crystal; symmetry; system; method; remark; mean atomic volume [Å³/atom]; measured
Rb₃TeH; #221; -; r2SCAN-L; -; 34.4; -
Sr₃MgTc₂O₉; #164; -; DFT (r2SCAN); -; 12.2; -
NaPtPS₄; #140; -; DFT (r2SCAN); -; 23.8; -
Nb₂Ni₄Zn₃; #164; -; DFT (r2SCAN); -; 13.0; -
cubic silicon nitride; -; -; MS2; -; 8.2; Si3N4 (P63/m): volume 10.39 Å³/atom (150 K, diffraction)
Ba2LaIrO6; C2/m; -; MACE-MPA-0 (machine-learned potential); -; 16.2; -
CuNiFeTe3; P21/m; -; r2SCAN+rVV10; -; 22.2; -
A-site-ordered perovskite GdCu₃Fe₄O₁₂; -; -; r2SCAN+U; -; 10.0; volume 9.85 Å³/atom (300 K, diffraction)
AuGa8; I4/mmm; -; DFT (r2SCAN); -; 17.6; -
Ba₆Bi₃P; #14; -; r2SCAN+rVV10; -; 46.3; -
KAg2VBr6; P1; -; r2SCAN+U+rVV10; -; 28.2; -
Sr₂CaGaN₃; #123; -; r2SCAN+D4; -; 18.2; -
rhombohedral perovskite LaCuO₃; -; -; DFT-PBEsol; -; 11.3; volume 11.54 Å³/atom (diffraction)
Y₂MgCoC; #123; -; DFT (r2SCAN); -; 19.1; -
NiPt; #166; -; DFT-PBEsol; -; 13.0; -
CdHgMn₂Te₄; #156; -; hybrid DFT (HSE06); not the ground state; 34.1; -
Tl₃Nd₂ErSe₆; #12; -; r2SCAN+rVV10; -; 29.6; -
BaHfSe3; Pnma; -; r2SCANh; -; 27.6; -
KPb2Cl5; P21/c; -; HSE06+D3; it relaxed far from the starting structure; 26.6; volume 27.44 Å³/atom (diffraction)
CsCl-type YbPd; -; -; DFT (r2SCAN); -; 20.8; volume 20.35 Å³/atom (diffraction)
Sc₃AsTe; #129; -; DFT (r2SCAN); -; 22.1; -
Ho3InS6; Pnnm; -; DFT (r2SCAN); -; 21.0; -
Nb₃C₂; #12; -; PET-MAD-S 1.6 (machine-learned potential); -; 13.2; -
SrLaPt₂P₂; #164; -; DFT (r2SCAN); -; 21.6; -
NbPdSi; Pnma; -; DFT-PBEsol; -; 14.8; -
ordered BeTe₀.₅Se₀.₅; #122; -; HSE06+D3; -; 18.7; -
Al₂CS; #115; pressurized to 6 GPa; DFT (r2SCAN); -; 14.5; -
Mg₆In₅Ga; #12; -; DFT (r2SCAN); -; 22.6; -
Cd3Hg2Se5; Imm2; -; BEEF-vdW; -; 31.1; -
Mn₂Fe₂Ni₃; #160; pressurized to 15 GPa; MEAM (force field); -; 10.8; -
monoclinic copper germanium sulfide; #9; +1% biaxial strain parallel to (010); hybrid DFT (HSE06); -; 18.9; -
CsRbK₂I₄; #10; -; DFT (LDA); -; 43.9; -